Simulation summary

When a (100) slab of ScSnSr [P4/nmm] (9.5 Å thick film) is calculated with DFT-HSE06 (remark: doubtful: it includes the strain energy of another functional's geometry), the surface energy σ is 0.8 J/m².
We ran r2SCAN+rVV10 on AlK6P3 [P21/m] and found that its average Bader volume per K atom is 22.4 Å³, its average Bader volume per Al atom is 10.4 Å³ and its average Bader volume per P atom is 46.8 Å³.
We ran DFT-r2SCAN on AsGaIn4Sb4 [Imm2] and found that its lowest optical phonon frequency at Γ (imaginary shown as negative) is 36.22 cm-1.
We ran r2SCAN+rVV10 on P31c Si3N4(10-10) on Cmcm Sr2Ta2O7(010) and found that its work of interfacial separation is 1.89 J/m², its minimum interfacial distance is 1.64 angstrom and its interfacial dipole shift is 1.01 eV.
We ran DFT-r2SCAN on Al3Pd2 [I4/mmm] and found that its ε2^inter(3 eV) is 13 and its ε2^inter(5 eV) is 8.4.
When BaSc2F8 [C2/m] is calculated with DFT-r2SCAN, the phonon cutoff frequency is 546 cm-1, the ωLO,max at Γ is 546 cm-1, the centroid of the phonon DOS is 276 cm-1, the first-moment Debye temperature is 530 K, the maximum phonon gap is 0 cm-1 and the zero-point energy is 51.4 meV per atom.
We ran DFT-r2SCAN on Ge substituting for Sb in Hf2CSb [R-3m] (1 in 7) and found that its density of states within about 0.4 eV of the Fermi energy is 0.487 states/eV per atom.
When Gd5O12Tc2 [C2/m] is calculated with DFT-r2SCAN, the distance to the convex hull is 0.0 meV per atom, the cohesive energy of the solid is 6.60 eV atom⁻¹ and the D_calc is 7.58 g/cc.
When a (001) slab of K2O19Si8Zn2 [C2] (top layer half a plane of O, then O and SiO, from the bulk band edges) is calculated with DFT-r2SCAN, the VBM depth below vacuum is 7.5 eV.
We ran r2SCAN+rVV10 and r2SCAN on CuPS4Sr [I-4] and found that its stiffness coefficient c16 is -4.0 GPa.
We ran r2SCAN-L on Al2Np [P6/mmm] and found that its calculated band gap is 0.0 eV. Experiment gives Al2Np (MgCu2 type, Fd-3m) a band gap of 0 eV (metallic, no gap).
We ran DFT-r2SCAN on Ba2O6SbYb [Fm-3m] and found that its heat of formation is -2.9 eV atom⁻¹.
We ran DFT-HSE06 on Ca migration by the interstitial mechanism in ZnS [F-43m] (zinc-blende, charge +2) and found that its Em (3D) is 0.79 eV.
When Cr on Li's site in ferroelectric LiNbO3 [R3c] is calculated with DD-RSH-CAM (remark: further charges may be stable), the full width at half maximum of the emission band at 300 K for electron capture at charge +3 is 0.75 eV.
When F8HgNa5 [I-4] is calculated with DFT-r2SCAN, the electron density-of-states effective mass is 12 m_e, the effective density of states in the conduction band at 300 K is 1.1e+21 per cm³, the energy separation to the next conduction band of the same spin is 4.05 eV, the hole DOS effective mass is 43 m_e, the valence band effective density of states Nv at 300 K is 7e+21 per cm³ and the energy separation to the next valence band of the same spin is 0.00 eV.
We ran DFT-r2SCAN on Ca3Sn2 [P4/mbm] and found that its EFG tensor eigenvalue Vzz for Sn is -13.6 ×10²¹ V/m² and its electric field gradient asymmetry η at the tin nucleus is 0.92.
When O2Te [P-1] is calculated with DFT-r2SCAN (remark: without LO-TO splitting), the highest Γ-point phonon frequency is 737 cm-1. In experiments on O2Te (P43212), the highest zone-centre phonon is 786 cm⁻¹ (single crystal, 85 K, Raman scattering).
When Ca2CuGa7 [P4mm] is calculated with DFT-r2SCAN, the density of states at the Fermi energy is 0.20 per eV per atom.
We ran DFT-r2SCAN on Cs2LiCu5Se6 [P-4m2] and found that its smallest principal value of ħω_p is 0.83 eV, its ωp,mid/ωp,max (principal values) is 1, its solar absorptance of a flat surface is 62 %, its T_vis (daylight, 200 nm thick film) is 7 %, its negative of the ratio of the real to the imaginary part of the permittivity at 555 nm is 0.00 and its R at 555 nm is 16 %.
We ran DFT-r2SCAN on BaCuNiZn [R3m] (remark: metallic, and in good metals electrons carry most of the heat) and found that its K/μ is 2.77, its longitudinal elastic wave velocity (vl) is 3.69 km s⁻¹, its transverse acoustic velocity is 1.82 km s⁻¹, its average sound velocity is 2.04 km s⁻¹, its Debye temperature θD is 219 K and its κph,min is 0.53 W m-1 K-1.
When CHf2Te [R3m] is calculated with DFT-r2SCAN, the heat of formation is -0.9 eV atom⁻¹.
When GeSi3C6 [Cm] (at 15 GPa) is calculated with rMS-RPBEl, the calculated band gap is 0.0 eV.
When As2LiSn2 [R-3m] is calculated with DFT-PBE, the heat of formation is -0.3 eV atom⁻¹.
We ran r2SCAN+rVV10 on Br2Cl2Ru [Cmmm] and found that its distance to the convex hull is 0.0 meV per atom, its cohesive energy of the solid is 3.04 eV atom⁻¹ and its D_calc is 4.40 g/cc.